Calculated properties

[optB88-vdW] Ag3PS4 in Pmn21, +0.5% biaxial strain in the (100) plane: calculated minimum direct energy gap = 0.971 eV [measured: unstrained Ag3PS4 (Pmn21): optical gap = 2.43 eV (at room temperature, by diffuse reflectance)]
[r2SCAN+rVV10] orthorhombic copper germanium telluride (101) on a trigonal hafnium diselenide (0001) substrate (remark: this method failed a lab check: work of separation): interface separation energy = 0.35 J m⁻²
[r2SCAN+U] tapiolite-(Mn) (MnTa2O6), at 600 K: phonon thermal conductivity along the a axis = 3.5 W/mK, κph ∥ b = 3.5 W/mK, κL along c = 3.3 W/mK
[r2SCAN+rVV10] 3R-NbSe2 in R3m: spectral width of the hyperbolic regime = 0.02 eV, mean imaginary part of the interband dielectric function from 800 to 2500 nm = 3.1
[r2SCAN+rVV10] FrK2Cu3P2 in R-3m: cell volume per atom = 24.4 Å3/atom
[r2SCAN] Zr3Rh2PdZnAl2 in Amm2: electric field gradient (EFG) Vzz at zinc nuclei = 2.31 ×10²¹ V/m², η of the EFG at Zn = 0.30, Zn quadrupolar coupling magnitude = 6.83 MHz, maximum zinc nuclear quadrupole resonance (NQR) frequency = 2.01 MHz, electric field gradient (EFG) Vzz at aluminum nuclei = 1.02 ×10²¹ V/m², η of the EFG at Al = 0.46
[r2SCAN] Mg4AgIn7 in C2/m: spectral width of the hyperbolic regime = 0.00 eV, mean imaginary part of the interband dielectric function from 800 to 2500 nm = 74
[r2SCAN] Ba3FeN3 in P63/m: E_form = -0.74 eV atom⁻¹